| Compound | Space group | Case | Theory | Remark | Result | experiment |
|---|---|---|---|---|---|---|
| a-Ga16Ge50S34 (at.%) | - | - | r²SCAN+rVV10 | a learned potential made the glass; this method failed its lab check; its conductivities tend to be low | Allen-Feldman thermal conductivity at 600 K 0.327 W/m-K | - |
| BiSb | R3m, rhombohedral | - | r²SCAN+rVV10 | - | N(EF) 0.021 per eV per atom | - |
| Sc5SiSe4 | I4/m, tetragonal | - | r²SCAN | - | wavelength of the reflectance dip 720 nm; R at the reflectance dip 21 % | - |
| C14H13NOS | P21, monoclinic | - | r²SCAN+rVV10 | - | convex hull distance ΔE_hull 230 meV per atom; cohesive energy 4.99 eV per atom; density 1.49 g cm⁻³ | - |
| alpha-Na2UO4 | - | - | r²SCAN | - | V/N 13.8 Å3/atom | Na2UO4 (Pccn): volume = 14.49 Å³/atom (diffraction) |
| NiCu3 | Fm-3m, cubic | - | r²SCAN | - | intensity reflection coefficient at 450 nm 60 %; intensity reflection coefficient at 550 nm 65 %; intensity reflection coefficient at 633 nm 66 %; intensity reflection coefficient at 650 nm 67 % | - |
| ordered MgSe0.5Te0.5 | R3m, rhombohedral | -3.6% (0001) biaxial strain | HSE | - | theoretical electronic band gap 2.42 eV | - |
| TiSOCl6 | P-1 | at 3 GPa | r²SCAN+D3(BJ) | - | maximum distance from Ti to its first-shell neighbors 2.447 Å; volume change -13.84 % | - |
| Fe4Ni15Ge | P4/mmm, tetragonal | - | r²SCAN | - | electric field gradient Vzz at Ge 0.61 ×10²¹ V/m²; Ge-site field-gradient asymmetry parameter 0.00; unsigned quadrupole coupling constant (QCC) of Ge 2.90 MHz; maximum germanium nuclear quadrupole resonance (NQR) frequency 0.484 MHz | - |
| SrHgBr4 | I41/a, tetragonal | - | r²SCAN+rVV10 | - | V/N 31.8 Å3/atom | - |
| ordered NaBa1.5Sr1.5CaB3N6 | P-1, triclinic | - | PBEsol ΔSCF, scaled to measurement | - | estimated position of the lowest-energy 4f–5d absorption of trivalent cerium 2.63 eV | - |
| MgAg3Ga2 | Cmmm, orthorhombic | - | r²SCAN | - | electric field gradient Vzz at Mg -0.71 ×10²¹ V/m²; Mg-site field-gradient asymmetry parameter 0.04; unsigned quadrupole coupling constant (QCC) of Mg 3.40 MHz; maximum magnesium nuclear quadrupole resonance (NQR) frequency 1.02 MHz; electric field gradient Vzz at Ga 1.32 ×10²¹ V/m²; Ga-site field-gradient asymmetry parameter 0.11 | - |
| Sc2RuIrGa4 | Amm2, orthorhombic | - | r²SCAN | - | average partial charge on scandium by Bader partitioning 1.62 e; average partial charge on ruthenium by Bader partitioning -1.28 e; average partial charge on iridium by Bader partitioning -1.71 e; average partial charge on gallium by Bader partitioning -0.06 e | - |
| I4/mmm In(001) on Pnma NdBO3(101) | - | - | r²SCAN+rVV10 | - | minimum interfacial distance 2.43 Å; interface dipole 1.31 eV | - |
| Ca4YPd5 | P4/mmm | - | r²SCAN | - | elastic stiffness C11 102 GPa; elastic stiffness C12 50.8 GPa; elastic stiffness C13 43.9 GPa; elastic stiffness C33 98.1 GPa; elastic stiffness C44 26.7 GPa; elastic stiffness C66 28.8 GPa | - |
| La2RhCu | P21/m, monoclinic | - | r²SCAN | - | elastic stiffness C44 8.0 GPa; elastic stiffness C55 12.8 GPa; elastic stiffness C66 23.9 GPa; elastic stiffness C15 -3.8 GPa; elastic stiffness C25 3.6 GPa; elastic stiffness C35 0.6 GPa | - |
| SrNiSi | P4/nmm | -0.5% biaxial strain in the (001) plane | r²SCAN | - | cell length a 3.964 Å; lattice constant c 8.939 Å; density 4.124 g cm⁻³; average nearest-neighbor distance 2.582 Å; shortest Sr–neighbor distance in the first coordination shell 3.200 Å; maximum distance from Sr to its first-shell neighbors 3.315 Å | - |
| ZnSeO3 | P21/c, monoclinic | - | r²SCAN | - | valence-band separation Ev1 − Ev2 0.00 eV | - |
| FrPN2 | C2/c, monoclinic | - | r²SCAN | - | E_form -0.64 eV per atom | - |
| NiAs-type MgTe | P63/mmc | - | r²SCAN+rVV10 | - | density 4.85 g cm⁻³; cohesive energy 3.17 eV per atom | MgTe (phase not stated): cohesive energy = 2.86 eV per atom (heats of formation); MgTe (wurtzite, P63mc): density = 3.85 g/cm³ |
| C15H15F3O | P21, monoclinic | - | r²SCAN+rVV10 | - | average partial charge on oxygen by Bader partitioning -1.13 e; average partial charge on fluorine by Bader partitioning -0.68 e | - |
| K4AtO6 | R-3c, rhombohedral | - | r²SCAN | - | absolute value of the spin moment μS at the O site (SOC included) 0.16 μB; total spin moment M_spin with spin–orbit coupling (SOC) 1.00 μB per formula unit | - |
| Tl4Ca3F10 | I4/mmm | - | r²SCAN | - | convex hull distance ΔE_hull 50 meV per atom; cohesive energy 4.46 eV per atom; density 6.04 g cm⁻³; formation energy with SOC -3.036 eV per atom | - |
| Nb2RhSe6 | C2/m, monoclinic | - | r²SCAN+rVV10 | - | N(EF) 0.30 per eV per atom | - |